r2SCAN + SOC predicts that ZnInPS (space group R3m) has a S_undoped(600 K) of -571 uV/K and a S_undoped(900 K) of -356 uV/K. r2SCAN0 gives PSI (space group P3m1) a calculated smallest direct gap of 2.522 eV. PBEsol, with HSE06's band energies predicts that K2CaP2O6 (space group C2/m) has an acoustic phonon contribution to electron resistivity (to the nearest 5%) of 0.00 %, a momentum relaxation time τm of electrons of 8 fs, a μn from full matrix elements, maximum over axes of 22 cm²/Vs, an absolute value of the Seebeck coefficient S at n = 10¹⁸ cm⁻³ (n-type, same model) of 410 uV/K, a DOS effective mass m*d of electrons with HSE06 band energies of 0.70 m_0 and a weighted electron mobility μ(m*_DOS/me)^(3/2) of 11 cm²/Vs. r2SCAN+rVV10 gives WMoS4 (space group Amm2) a Δa/a (%) per 1% ΔV/V of 0.07, a percentage b-axis strain at 1% volumetric strain of 0.83 and a Δc/c (%) per 1% ΔV/V of 0.11. r2SCAN+rVV10 gives Cd(NH3)2Br2 (space group C2/m) an energy spacing of the two uppermost valence bands of 0.04 eV. DFT (PBEsol) gives LaTiAl2O6 (space group P-3m1) (on the lattice of LaLuAl2O6) a spectral reflectance at 589 nm of 13.91 %, a refractive index at 589 nm of 2.188, an Im(ñ) at 589 nm of 0.061, a refractive index at 193 nm of 2.151 and an Im(ñ) at 193 nm of 1.141. r2SCAN meta-GGA predicts that CrIr3 (space group Pm-3m) has an interband ε2 at 3 eV of 29 and an interband ε2 at 5 eV of 7.7. r2SCAN meta-GGA gives paracostibite (CoSbS) a S 3p electron count per atom (filled states) of 4.5 and a centroid of the occupied S 3p PDOS (E_VBM = 0) of -4.30 eV. r2SCAN meta-GGA predicts that CsLaSn2O6 (space group P4/mmm) (under uniaxial strain of -1% in the [001] direction) has a unit cell dimension a of 4.134 Å, a lattice parameter c of 8.140 Å, a mass per unit volume of 7.226 g/cm^3, an average nearest-neighbor distance ⟨dNN⟩ of 2.211 Å, a shortest Sn nearest-neighbour distance of 2.032 Å and a longest Sn–X distance (X = first-shell neighbor) of 2.090 Å. r2SCAN + SOC predicts that holes in Y2CF2 (space group P-3m1) (remark: The undoped crystal's own electrons and holes change the coefficient by 10 μV/K or more up to 10¹⁸ per cm³ at 900 K, and the second set's often at heavier doping and lower temperature too. Those values hang on the gap, and on giving electrons and holes the same relaxation time. r2SCAN usually makes a gap too narrow. HSE06 gives these bands a gap of 1.94 eV) has a largest ratio of power factor to scattering time at 300 K of 23 ×10¹⁰ W/(m K² s), a largest ratio of power factor to scattering time at 600 K of 53 ×10¹⁰ W/(m K² s) and a largest ratio of power factor to scattering time at 900 K of 65 ×10¹⁰ W/(m K² s). PET-OMat-S+D3(BJ) (machine-learned potential) gives SbSe2 (space group C2/m) (+3% equibiaxial strain in (001), other strain components zero) a strain energy per atom of 9.490 meV per atom and an avg. in-plane stress (+ = tension) of 1.705 GPa. r2SCAN meta-GGA gives ScGeSi (space group Cmcm) (remark: metallic, and in good metals electrons carry most of the heat) a ratio of bulk to shear moduli (K/G) of 1.33, a longitudinal elastic wave velocity (vl) of 6.28 km/s, a transverse acoustic velocity of 3.85 km/s, a vm of 4.25 km/s, a Debye characteristic temperature of 486 K and a theoretical minimum κL of 1.1 W/m-K. r2SCAN with HSE06 band edges predicts that an Yb/InAlAs2(001) Schottky junction (remark: this method failed a lab check: a barrier's change between two contacts on one III–V crystal; this method failed a lab check: a barrier's change between two nitrides or other such compounds on Si or Ge) has a ΦBn of 0.26 eV and a ΦBp of 1.10 eV. N12 gives the (10-10) face of MoPd5 (space group P-62m) (film 8.3 angstroms in thickness) a calculated band gap of 0.00 eV. r2SCAN + SOC predicts that BaSr2As2 (space group P-3m1) has a S_undoped(900 K) of -606 uV/K. MS2 predicts that CdI2-type MgI2 has a V/N of 36.6 Å³ per atom. Experimentally, MgI2 (P-3m1) has a volume of 34.18 Å³/atom (150 K, diffraction). r2SCAN meta-GGA gives Sr3CuPtO6 (space group C2/c) (at 600 K) a phonon frequency at 50% of cumulative κ_lat (grain size 100 nm) of 69 cm-1 and a phonon frequency at 90% of cumulative κ_lat (grain size 100 nm) of 188 cm-1. r2SCAN meta-GGA predicts that Ti2MnIr2CuAl2 (space group P-4m2) has a Fermi-level density of states of 0.28 per eV per atom. r2SCAN with HSE06 band edges predicts that crystalline ScVN2 on amorphous HfO2 (remark: a learned potential made the glass; doubtful) has a ΦBp of 4.29 eV. r2SCAN meta-GGA predicts that ZnSc2O4 (space group Fd-3m) (300 K) has a phonon frequency below which 50% of the heat is carried of 66 cm-1 and a phonon frequency below which 90% of the heat is carried of 211 cm-1. r2SCAN meta-GGA gives SrSWO6 (space group P3) a formation energy from the elements of -2.23 eV/atom. r2SCAN meta-GGA predicts that Ba(AsF3)(AsF6)2 (space group P212121) has a principal component of the electric field gradient at the barium site of 2.24 ×10²¹ V/m², an electric field gradient asymmetry η at the barium nucleus of 0.92, a Ba quadrupolar coupling magnitude of 12.8 MHz and a highest NQR transition frequency for Ba of 7.25 MHz. r2SCAN meta-GGA predicts that ZrZn2Ge (space group I4/mmm) has a mean atoms-in-molecules (AIM) basin volume for Zr of 14.8 Å3, a mean atoms-in-molecules (AIM) basin volume for Zn of 15.8 Å3 and a mean atoms-in-molecules (AIM) basin volume for Ge of 20.4 Å3. r2SCAN meta-GGA gives Hf2TiN2 (space group R-3m) (lattice fixed to that of Hf2ZrN2) an average nearest-neighbor distance ⟨dNN⟩ of 2.251 Å and an average distance from the Ti site to its 6 nearest neighbors of 2.244 Å.